Q: What does PBEsol give for HfTaGa [Ima2, no. 46]?
A: The bulk modulus is 165 GPa.

Q: What does r2SCAN give for TaRe2Si [Fm-3m, no. 225]?
A: The bulk modulus is 299 GPa.

Q: What does r2SCAN give for LaIrAl [Pnma, no. 62]?
A: The bulk modulus is 94 GPa.

Task: estimate the r²SCAN+rVV10 result for C12H12Br4CuN2 [P-1].
Answer: bulk modulus 11 GPa

Q: What does PBE0, Reuss's bound, as under hydrostatic pressure give for InVO4 [Cmcm]?
A: The bulk modulus is 85 GPa.
Experimentally, it has a bulk modulus of 69 GPa (powder, synchrotron X-ray diffraction in a diamond-anvil cell).

Q: What does r2SCAN give for ScAlO3 perovskite [Pnma]?
A: The bulk modulus is 230 GPa.
In the lab, it shows a bulk modulus of 218 GPa (orthorhombic perovskite, 298 K).

Q: What does r2SCAN give for CaPdGa [Pnma, no. 62]?
A: The bulk modulus is 72 GPa.

Task: estimate the MACE-MPA-0 (machine-learned potential) result for MgGeO3 (magnesium metagermanate) [Pnma, no. 62] (using the MgSiO3 cell parameters).
Answer: bulk modulus 313 GPa
Experiment gives unstrained MgGeO3 (perovskite, Pnma) a bulk modulus of 229 GPa.

Task: estimate the r²SCAN+rVV10 result for KTlS3 [Cmc2_1, no. 36].
Answer: bulk modulus 24 GPa

Q: What does r²SCAN+U give for Mg3FeAl12Si4O24(BO3)4 [Pm]?
A: The bulk modulus is 154 GPa.

Task: estimate the r²SCAN+rVV10 result for Si2BP [Cc, no. 9].
Answer: bulk modulus 126 GPa

Q: What does r2SCAN give for KAl(BH4)4 [Fddd, no. 70]?
A: The bulk modulus is 10 GPa.

Task: estimate the r²SCAN+rVV10 result for Er2TeSe [R3m, no. 160].
Answer: bulk modulus 83 GPa

Q: What does r2SCAN give for MgMnZn4 [F-43m, no. 216]?
A: The bulk modulus is 84 GPa.

Task: estimate the r2SCAN result for TiRuRh2 [P4/mmm, no. 123].
Answer: bulk modulus 258 GPa

Q: What does r²SCAN+rVV10 give for C7H7BrO [P2_1, no. 4]?
A: The bulk modulus is 13 GPa.